DFT results

## CsAuCl4 in C2/c, (111) surface, ending in Cl over Cl, Cl, Cl and Cs
r2SCAN+rVV10 results
surface energy per unit area: 0.14 J/m2

## CrCoGe in P63/mmc
r²SCAN results
shortest Co–Ge bond length: 2.36 Å
NN Cr–Cr separation: 2.58 Å

## Ba<sub>2</sub>RhGe in R3m
r2SCAN+rVV10 results
shortest Rh–Ge bond length: 2.52 Å
shortest Ba–Ge bond length: 3.32 Å
shortest Ba–Rh bond length: 3.32 Å

## Ti<sub>5</sub>MnRh<sub>6</sub> in P2/m
r²SCAN results
Ti 3d contribution to N(E<sub>F</sub>) in states per eV per Ti atom: 1.06
Mn 3d contribution to N(E<sub>F</sub>) in states per eV per Mn atom: 0.29
Rh 4d contribution to N(E<sub>F</sub>) in states per eV per Rh atom: 0.39

## Fe<sub>2</sub>Ir in C2/m
r²SCAN results
shear modulus: 92.9 GPa
Young's modulus: 245 GPa
Poisson's ratio ν: 0.32
theoretical density: 12.9 g cm⁻³
hydrostatic bulk modulus: 225 GPa
universal anisotropy: 1.5

## ZnAt<sub>2</sub>O<sub>6</sub> in P2<sub>1</sub>
r²SCAN results
average atomic basin volume of zinc from Bader analysis: 8.8 Å³
average atomic basin volume of astatine from Bader analysis: 16.1 Å³
average atomic basin volume of oxygen from Bader analysis: 14.4 Å³

## orthorhombic PbZrO<sub>3</sub>(011) covered by tetragonal MgF<sub>2</sub>(100)
r2SCAN+rVV10 with HSE06 band edges results
barrier height for holes going from MgF<sub>2</sub> to PbZrO<sub>3</sub>: -4.30 eV
barrier height for electrons going from PbZrO<sub>3</sub> to MgF<sub>2</sub>: 1.80 eV

## Cs3Y(PO4)2 in P21
r²SCAN results
shortest P–O bond length: 1.52 Å
shortest Y–O bond length: 2.19 Å
shortest Cs–O bond length: 2.94 Å

## CaMoSiO<sub>5</sub> in C2/c
r2SCAN+U results
hole effective mass along [001]: 0.42 m_e
effective hole mass m<sub>h</sub> along the reciprocal axis a*: 36 m_e
hole effective mass along the b axis: 38 m_e

## SrLa2O4 in Fd-3m, (100) surface
r2SCAN+rVV10 results
surface electron affinity at the semilocal level: 0.50 eV
surface semilocal ionization energy: 4.69 eV

## a-Ta–O (28.6 at.% Ta and 71.4 at.% O), missing oxygen atom (v<sub>O</sub>)
HSE results
remark: this method missed its lab check; a learned potential made the glass; only 3 of 12 sites gave a value
standard deviation of the site distribution of vertical levels for the +1 to 0 transition, referenced to the valence band top: 0.18 eV

## MoPt12 in Im-3
EAM (force field) results
remark: without LO-TO splitting
ω<sub>max</sub>(Γ): 195 cm-1

## SrMgIn2 in Cmcm
r²SCAN results
plasma energy: 3.94 eV
Fermi-surface rms average of v<sub>F</sub>: 6.42 ×10⁵ m/s
bulk resistivity × electron mean free path: 21.1 ×10⁻¹⁶ Ω m²
ħω_p,min: 3.56 eV
largest intraband plasma frequency: 4.37 eV
resistivity–mean free path product along the best axis: 17.8 ×10⁻¹⁶ Ω m²

## CaLa<sub>2</sub>Ag<sub>2</sub> in P4/mbm
r²SCAN results
remark: elastically unstable
elastic tensor component C<sub>11</sub>: 43.1 GPa
elastic tensor component C<sub>12</sub>: 45.5 GPa
elastic tensor component C<sub>13</sub>: 36.0 GPa
elastic tensor component C<sub>33</sub>: 48.5 GPa
elastic tensor component C<sub>44</sub>: 14.4 GPa
elastic tensor component C<sub>66</sub>: 8.2 GPa

## CaNi5 in P6/mmm
r²SCAN results
plasma energy: 4.37 eV
Fermi-surface rms average of v<sub>F</sub>: 3.38 ×10⁵ m/s
bulk resistivity × electron mean free path: 10.6 ×10⁻¹⁶ Ω m²
ħω_p,min: 4.20 eV
largest intraband plasma frequency: 4.68 eV
resistivity–mean free path product along the best axis: 8.78 ×10⁻¹⁶ Ω m²

## Li3SmSb2 in P-3m1, Mg_Li, Wyckoff position 2d (1/3, 2/3, 0.15), most favorable growth conditions for the defect
r2SCAN with HSE06 band edges results
formation energy (charge +1, Fermi level at VBM): 0.15 eV
formation energy (charge 0, Fermi level at VBM): 0.22 eV

## PtS<sub>2</sub> in R-3m, phosphorus atom occupying a sulfur lattice site (P<sub>S</sub>)
r2SCAN+rVV10 with HSE06 band edges results
emission FWHM at 300 K for hole capture in charge state -1: 0.19 eV

## SrNi<sub>2</sub>In in Pmma
r²SCAN results
plasma energy: 4.04 eV
Fermi-surface rms average of v<sub>F</sub>: 4.08 ×10⁵ m/s
bulk resistivity × electron mean free path: 13.5 ×10⁻¹⁶ Ω m²
ħω_p,min: 3.38 eV
largest intraband plasma frequency: 4.43 eV
resistivity–mean free path product along the best axis: 11.5 ×10⁻¹⁶ Ω m²

## NH4NiWSe4 in P1
r2SCAN+rVV10 results
E above hull: 43 meV/atom
E<sub>coh</sub>: 3.85 eV per atom
theoretical density: 5.08 g cm⁻³
formation energy with SOC: -0.364 eV per atom

## Ti2CuAl2 in I4mm, +1% biaxial strain in the (001) plane
r²SCAN results
strain along the (001) plane normal: -0.988 %

## TbAgO<sub>2</sub> in R-3m
HSE results
remark: 4f levels left out
computed band-gap energy: 3.77 eV

## (010)-oriented Hf<sub>8</sub>Sn<sub>7</sub>GeO<sub>32</sub> surface in Fmmm
r²SCAN results
surface energy per unit area: 1.24 J/m2

## amorphous Zr0.9Ti0.1O2 on 4H-SiC
r²SCAN results
remark: a learned potential made the glass
gate insulator density ρ<sub>ins</sub>: 5.157 g cm⁻³
electronic contribution to the insulator's dielectric constant: 4.598

## Bi<sub>2</sub>CuO<sub>4</sub> in I4cm
r2SCAN+U results
V<sub>zz</sub> at the Bi nucleus: -41.1 ×10²¹ V/m²
Bi-site field-gradient asymmetry parameter: 0.42
magnitude of the Bi quadrupole coupling constant: 420 MHz
highest Bi NQR frequency: 69.0 MHz
V<sub>zz</sub> at the Cu nucleus: -4.12 ×10²¹ V/m²
Cu-site field-gradient asymmetry parameter: 0.00

## cubic BN(110) contacted by hexagonal Nb<sub>4</sub>AlC<sub>3</sub>(0001)
r2SCAN+rVV10 with HSE06 band edges results
remark: this method failed a lab check: a barrier's change between two metals on one substrate
n-type Schottky barrier: 3.02 eV
p-type Schottky barrier: 2.77 eV

## Mo<sub>2</sub>GaC MAX phase
r²SCAN results
intraband plasma frequency Ω<sub>p</sub>: 5.2 eV
Fermi velocity v<sub>F</sub> (rms): 0.50 ×10⁶ m/s
DOS at E<sub>F</sub> summed over both spin channels: 0.55 per eV per atom
electron-phonon coupling strength: 0.86
transport e-ph coupling strength (λ<sub>tr</sub>): 0.86
λ<sub>tr</sub>-weighted median phonon energy: 19 meV

## CO<sub>2</sub> in Pna2<sub>1</sub>
HSE results
remark: doubtful: it includes the strain energy of another functional's geometry
enthalpy of formation: -0.94 eV per atom

## Ca2MgIr4Ge3 in P-4m2
r²SCAN results
remark: metallic, and in good metals electrons carry most of the heat
Pugh's ductility index (B/G): 2.83
longitudinal acoustic velocity: 4.50 km/s
speed of sound (transverse waves): 2.21 km/s
Debye-averaged speed of sound: 2.48 km/s
Debye temperature T<sub>D</sub>: 281 K
minimum lattice thermal conductivity κ<sub>min</sub>: 0.72 W/(m K)

## Zr<sub>2</sub>WAl<sub>2</sub> in P4/mbm
r²SCAN results
theoretical density: 7.538 g cm⁻³
average nearest-neighbor distance ⟨d<sub>NN</sub>⟩: 2.649 Å
a-axis lattice constant: 7.022 Å
cell length c: 3.755 Å
average Al-site bond length (9 nearest neighbors): 2.770 Å

## Tl<sub>3</sub>Ac<sub>2</sub>BiS<sub>6</sub> in C2/m
r2SCAN shifted to the HSE06 gap + spin-orbit coupling results
computed absorption onset relative to the band gap: 0.52 eV
optical absorption edge at 10 μm⁻¹ (direct transitions only): 2.26 eV
direct optical absorption coefficient α at λ = 589 nm: 1.7 per μm
ideal solar cell efficiency η (thickness L = 0.5 μm, direct absorption): 15.2 %

## beta-Si<sub>3</sub>N<sub>4</sub>, nitrogen–silicon divacancy (v<sub>N</sub>–v<sub>Si</sub>)
HSE results
remark: v_N–v_Si(-4) may not be converged; at or just beyond a band edge in HSE06
(-3/-4) thermodynamic transition level above the valence band edge: 6.06 eV
(-3/-4) thermodynamic transition level below the conduction band edge: -0.29 eV

## Sn<sub>2</sub>Ta<sub>2</sub>O<sub>7</sub> in Fd-3m
r2SCAN0 results
V/N: 13.5 Å³ per atom
experiment: volume = 13.04 Å³/atom (diffraction)